Calculated properties

## tetragonal Zr2Cu
r2SCAN meta-GGA results
magnetic moment: 0.00 μB/atom

## AuSeCl (P21/m)
HSE06+D3 results
magnetic moment: 0.00 μB/atom

## Sr2SI2 (P-3m1)
r2SCAN meta-GGA results
magnetic moment: 0.00 μB/atom

## KMoSe2 (Cmmm)
r2SCAN meta-GGA results
magnetic moment: 0.00 μB/atom

## CaNi3Pt2 (P6/mmm)
r2SCAN meta-GGA results
magnetic moment: 0.40 μB/atom

## Np2MoO7 (Cmcm)
r2SCAN meta-GGA results
remark: the magnetic order is undecided
magnetic moment: 0.60 μB/atom

## thortveitite-type cadmium pyrovanadate
r2SCAN meta-GGA results
magnetic moment: 0.00 μB/atom

## Zr2TiTe (I-4)
r2SCAN meta-GGA results
magnetic moment: 0.00 μB/atom

## Li7In3O8 (P-3m1)
r2SCAN meta-GGA results
magnetic moment: 0.00 μB/atom

## Zn2AlSbTe2 (Imm2)
r²SCAN+rVV10 results
magnetic moment: 0.00 μB/atom

## CeCuGe (P63/mmc)
r2SCAN meta-GGA results
remark: the magnetic order is undecided
magnetic moment: 0.34 μB/atom
experiment: saturation moment per atom 0.4 μB (powder, 4.2 K, magnetization to 35 T extrapolated to zero field)

## Nb4CoBe (P4/mbm)
r2SCAN meta-GGA results
magnetic moment: 0.00 μB/atom

## Ba3Se4I2 (C2/c)
r²SCAN+rVV10 results
magnetic moment: 0.00 μB/atom

## LiYP2S6 (P-31c)
r²SCAN+D4 results
magnetic moment: 0.00 μB/atom

## CaNiGe (Pnma)
r²SCAN+rVV10 results
magnetic moment: 0.00 μB/atom

## Ta3Ga (Pm-3n)
r2SCAN meta-GGA results
magnetic moment: 0.00 μB/atom

## La2Al2SeS5 (Pmc21)
DFT (PBE) results
magnetic moment: 0.00 μB/atom

## Li2La2Sb3As (P4mm)
r2SCAN meta-GGA results
magnetic moment: 0.00 μB/atom

## Mg5SnSb2 (R-3m)
r²SCAN+rVV10 results
magnetic moment: 0.00 μB/atom

## UPd3Be2 (P6/mmm)
DFT (PBE) results
magnetic moment: 0.00 μB/atom

## BaWN3 (P21/c)
r2SCAN meta-GGA results
magnetic moment: 0.00 μB/atom

## manganese sulfide (MnS) (P63/mmc)
r2SCAN meta-GGA results
magnetic moment: 0.00 μB/atom

## Co3Fe6Ge3O16 (Cm)
r²SCAN+U results
magnetic moment: 0.00 μB/atom

## molybdenum dibromide dioxide (MoO2Br2) (Cc)
r²SCAN+D4 results
magnetic moment: 0.00 μB/atom